Simulation summary

1. MnNiSrN2 (space group Pmmn): r2SCAN meta-GGA volume 15.6 Å³ per atom
2. Mo3TaN4 (space group C2/m): DFT (PBEsol) shortest interatomic distance d_min 2.152 Å
3. AlTl2LiCl6 (space group Fm-3m): r2SCAN+rVV10 ρ_calc 4.77 g/cm^3, energy above the lowest-energy combination of other phases 10 meV/atom, energy of cohesion 3.48 eV per atom
4. Tl4TbTe5 (space group P3m1): r2SCAN+rVV10 (remark: 4f moments left out; the magnetic order is undecided) largest site-resolved magnetic moment 0.11 μ_B, μ_0M 0.02 T, magnitude of the spin polarisation P at the Fermi energy 21 %, energy of the lowest non-ferromagnetic order relative to the ferromagnetic state 3 meV per magnetic atom
5. ordered Ga0.25Al0.75N (space group P-4m2): DFT (PBEsol) (remark: without LO-TO splitting) highest Γ-point phonon frequency 815 cm-1
6. LuTmF6 (space group P-6): r2SCAN meta-GGA volume 12.6 Å³ per atom
7. TlLaOSe (space group P21/m): r2SCAN meta-GGA ΔH_f -2.26 eV per atom
8. Cu2CaSi2 (space group I4/mmm): PBEsol with the coupling to phonons electronic specific heat coefficient γ 4.40 mJ/(mol K²)
9. YNbO4 (yttrium niobate) (space group I-4m2): DFT (PBEsol) (remark: doubtful) electron effective mass 0.45 m_0
10. hexagonal indium nitride, at 20 GPa: DFT (PBEsol) elastic stiffness coefficient c44 38.90 GPa, polycrystalline Poisson's ratio ν (Hill average) 0.411, isotropic aggregate V_P 5.970 km/s, transverse sound velocity v_t of the polycrystalline aggregate 2.317 km/s, θ_D^el 326.6 K; vs lab value: InN (P63mc): C44 55 GPa (film, grazing-incidence inelastic x-ray scattering); InN (wurtzite, P63mc) at ambient pressure: Debye temperature 660 K (calorimetric, calorimetry)
11. MgHgSe2 (space group P-4m2), on the lattice of MgCdSe2: PBEsol+D3 calculated energy band gap 0.64 eV
12. Zn2LiCl5 (space group P2_1): r2SCAN+rVV10 total magnetic moment per atom 0.00 μB/atom